formula & symmetry & case & experimental value & functional & remark & result \\
\hline
Rh on top of CdS(000-1) & - & - & Rh on CdS: Schottky barrier for electrons 1 eV (n-type, in air) & r2SCAN with HSE06 band edges & this method failed a lab check: a barrier's change between two contacts on one III–V crystal; this method failed a lab check: a barrier's change between two nitrides or other such compounds on Si or Ge & Schottky barrier height for electrons 0.74 eV; Schottky barrier height for holes 1.42 eV \\
zirconium tin oxide (ZrSnO4) & I-4m2, No. 119 & at 300 K & - & r2SCAN & - & κ_L 19 W/(m·K); k_L (no isotope scattering) 20 W/(m·K); lattice contribution to the thermal conductivity with 100 nm grains 12 W/(m·K); lattice thermal diffusivity 8.7 mm²/s; C_V 2.23 MJ/(m³ K); mode-heat-capacity-weighted average anharmonic linewidth as a percentage of frequency 1.2 \\
KAc2US6 & R3 & - & - & r2SCAN+rVV10 & - & size of the spin moment per uranium atom with spin-orbit interaction included 1.08 μ_B; net spin moment μ_S from a spin-orbit calculation 0.93 μB per formula unit \\
wurtzite-derived Mg2SbN3 & - & - & - & r2SCAN & - & c-axis phonon thermal conductivity κ_ph at room temperature (Boltzmann transport equation, r²SCAN meta-GGA) 47.82 W/(m·K) \\
CuCd2InS4 & I-42m & - & - & HSE06 & - & lowest optical phonon frequency at Γ (imaginary shown as negative) 63.60 cm⁻¹ \\
indium gallium molybdenum oxide (InGaMo2O8) & P-3m1, No. 164 & - & - & r2SCAN & doubtful & effective mass of electrons 2.29 mₑ \\
Mg5PdAl & P4/mmm & - & - & rev-vdW-DF2 & - & heat of formation -0.20 eV/atom \\
Pd8Sn2Te & I4/mmm & - & - & r2SCAN & - & number of electrons in occupied 4d states per Pd atom 9.4; occupied Pd 4d band centre relative to E_F -3.03 eV; number of electrons in occupied 5s states per Sn atom 1.4; occupied Sn 5s band centre relative to E_F -8.11 eV; number of electrons in occupied 5p states per Sn atom 2.5; occupied Sn 5p band centre relative to E_F -4.13 eV \\
intermetallic La2CoPd & Amm2, No. 38 & - & - & r2SCAN with spin–orbit coupling & - & orbital magnetic moment of cobalt with spins along the a axis 0.060 μ_B; μ_orb of Co (spins ∥ b) 0.059 μ_B \\
Y4GaCBi & Cmcm & (010) surface, ending in Y over Y and Bi & - & r2SCAN & - & γ_surf 0.61 J m⁻² \\
Bi2GeS & I-42d, No. 122 & - & - & LDA & doubtful: it relaxed to a cell whose proportions differ from the given one's by over 8%; without LO-TO splitting & ω_max(Γ) 209 cm⁻¹ \\
AlB2-type manganese diboride & - & Lu substitutional on Mn (LuMn), 1 in 8 & - & HSE06 & - & density of electronic states g(E) within roughly 0.4 eV on either side of the Fermi level 0.138 states/eV per atom; spin polarisation near the Fermi level 2.19 %; total spin moment per cell 2.586 μ_B; highest spin moment of any atom 3.941 μ_B \\
SnZnLi2Se2Te2 & C2, No. 5 & - & - & HSE06 & - & calculated lowest direct band-gap energy E_dir 1.722 eV; directional harmonic mean hole mass ⟨1/m_h*⟩⁻¹ 0.507 mₑ \\
R-3m MgAl2Se4(0001) on a P-4m2 AlInP2(100) [zincblende (110)] substrate & - & - & - & r2SCAN+rVV10 with HSE06 band edges & - & valence-band offset (MgAl2Se4 minus AlInP2) 0.129 eV; conduction-band offset (MgAl2Se4 minus AlInP2) -0.0990 eV \\
tantalum niobium nitride (TaNb2N3) & P-62c, No. 190 & - & - & r2SCAN & - & atomic volume 11.4 A^3/atom \\
NaLuS2 (sodium lutetium sulfide) & R-3m, No. 166 & Lu on the Na site (LuNa) & - & HSE06 & further charges may be stable & charge-state transition level (+1/+2) referenced to the VBM 3.08 eV; charge-state transition level (+1/+2) under the CBM 0.20 eV; charge-state transition level (0/+1) referenced to the VBM 3.23 eV; charge-state transition level (0/+1) under the CBM 0.05 eV \\
La4NSeS2 & P2/m, No. 10 & - & - & r2SCAN & - & heat of formation -2.10 eV/atom \\
barium zinc germanide (Ba2Zn5Ge3) & Ibam, No. 72 & - & - & r2SCAN & - & Ba 5d PDOS at E_F (states/eV/Ba atom) 0.36; Zn 3d PDOS at E_F (states/eV/Zn atom) 0.009; Ge 4s PDOS at E_F (states/eV/Ge atom) 0.031; Ge 4p PDOS at E_F (states/eV/Ge atom) 0.38 \\
Zn2TeSe & I-42d, No. 122 & - & - & r2SCAN+rVV10 & - & energy above hull (E_hull) 14 meV per atom; E_coh 2.81 eV/atom; volumetric mass density 5.57 g/cm^3; formation enthalpy with spin-orbit coupling -0.662 eV/atom \\
a-Zn0.4Ga0.24Si0.21Sn0.15O1.48 & - & - & - & r2SCAN+rVV10 & a learned potential made the glass & isochoric specific heat capacity from harmonic phonons at 500 K 0.595 J/g·K; isochoric specific heat capacity from harmonic phonons at 600 K 0.619 J/g·K \\
intermetallic La6ScMg5 & Cmmm, No. 65 & - & - & r2SCAN & - & Im ε_inter at ħω = 0.5 eV 59; Im ε_inter at ħω = 0.75 eV 39; Im ε_inter at ħω = 1 eV 35; Im ε_inter at ħω = 1.25 eV 35; Im ε_inter at ħω = 1.5 eV 27; Im ε_inter at ħω = 2 eV 18 \\
barium manganese ruthenium arsenide (BaMnRuAs2) & I-4m2, No. 119 & Mössbauer hyperfine parameters of 99Ru & - & r2SCAN & - & chemical isomer shift of Ru relative to ruthenium metal -0.47 mm/s; eQV_zz(Ru) -0.04 mm/s; main component V_zz of the EFG tensor at Ru -0.46 ×10²¹ V/m²; quadrupole asymmetry parameter for ruthenium 0.00 \\
zirconium tantalum antimonide (ZrTaSb) & Pnma, No. 62 & (210) face & - & r2SCAN & - & γ_surf 1.35 J m⁻² \\
57R-silicon carbide & R3m, No. 160 & - & - & r2SCAN with spin–orbit coupling & - & VB spin splitting 0.00 meV; SOC-induced conduction-band spin splitting 0.00 meV \\
cadmium mercury zinc telluride (CdHg2ZnTe4) & P-4m2, No. 115 & -1% biaxial strain in the (110) plane & - & GW (G₀W₀@HSE06) & - & calculated electronic band gap 0.91 eV \\
intermetallic Sc6NiRh2 & Fmmm, No. 69 & - & - & r2SCAN & - & magnetisation μ_0M 0.23 T; spin polarization P at the Fermi energy 28 % \\
Cs2Sr2BiSb & P4mm & - & - & r2SCAN+rVV10 & - & maximum phonon frequency 153 cm⁻¹; highest Γ-point LO phonon wavenumber 142 cm⁻¹; centroid of the phonon DOS 73 cm⁻¹; Debye temperature Θ_D based on the mean phonon frequency ⟨ω⟩ 140 K; largest phonon band gap 0 cm⁻¹; energy of zero-point lattice vibrations 13.6 meV per atom \\
C10H10Cl4N2Pt & C2/m & - & - & HSE06+D3(BJ) & doubtful & directional harmonic mean hole mass ⟨1/m_h*⟩⁻¹ 5.062 mₑ \\
BiLa4AsTe2 & P2/m, No. 10 & - & - & r2SCAN+rVV10 & - & main component V_zz of the EFG tensor at Bi 3.52 ×10²¹ V/m²; quadrupole asymmetry parameter for bismuth 0.12; absolute value of the nuclear quadrupole coupling constant of bismuth 35.9 MHz; maximum bismuth nuclear quadrupole resonance (NQR) frequency 5.98 MHz; main component V_zz of the EFG tensor at As 0.90 ×10²¹ V/m²; quadrupole asymmetry parameter for arsenic 0.40 \\
LaRu4Sb12 & Im-3 & - & bulk modulus 98 GPa & PBE & - & compression modulus 95 GPa \\
Cs2UO14N4 & P21/c, No. 14 & - & - & r2SCAN+rVV10 & - & heat of formation -1.29 eV/atom \\
B-type scandium oxide & C2/m, No. 12 & vanadium substitutional on Sc (site 3 of 3), 1 in 12 & - & PBEsol & - & total spin moment per cell 2 μ_B \\